First-principles data

crystal; symmetry; system; theory; remark; result; measured
rubidium aluminum molybdate; P-3; -; r²SCAN; -; "density ρ 3.62 g/cm^3; E_hull (compound itself excluded from the hull) -20 meV per atom; cohesive energy 5.64 eV atom⁻¹"; -
Ca2SBr2; P-3m1; -; r2SCAN+rVV10; -; "density ρ 3.22 g/cm^3; E_hull (compound itself excluded from the hull) 10 meV per atom; cohesive energy 4.45 eV atom⁻¹"; -
NaGaTe2; I-42d; -; PBEsol+D3(BJ); -; average electron effective mass 0.19 m₀; -
AuCsO2; Cmcm; -; r2SCANh; -; computed energy gap 2.96 eV; -
rhombohedral bismuth triiodide; -; -; r²SCAN; -; average electron effective mass 0.74 m₀; -
strontium subnitride; R-3m; -; r²SCAN; -; "density ρ 3.516 g/cm^3; average nearest-neighbor distance 2.600 Å; a-axis length 3.835 Å; lattice parameter c 21.05 Å; mean distance between the strontium site and the 3 closest atoms 2.600 Å"; density 3.547 g/cm³ (X-ray), a = 3.85 Å
B1 calcium sulfide; -; +1.5% biaxial strain in the (001) plane; GLLB-SC; doubtful; average electron effective mass 0.45 m₀; -
halite (sodium chloride); -; at 2 GPa; GGA-PBE; -; average electron effective mass 0.40 m₀; -
zinc-blende SnGe; -; -; DFT-LDA; doubtful; N(E) within ~0.2 eV of E_F 0.020 states/eV per atom; -
HgMgSeTe; R3m; -; HSE06@PBE; -; "computed widest gap in the density of states around E_F 1.130 eV; computed energy gap between occupied and unoccupied states 1.130 eV"; -
BiSb5Te9; Cm; 2D slab, 2 layers; r2SCAN+D3(BJ)-ATM; -; surface electron affinity (EA) 4.26 eV; -
CrB-type calcium monosilicide; Cmcm; -; GGA-PBE; -; volume per atom 23.8 A^3/atom; volume 24.22 Å³/atom (diffraction)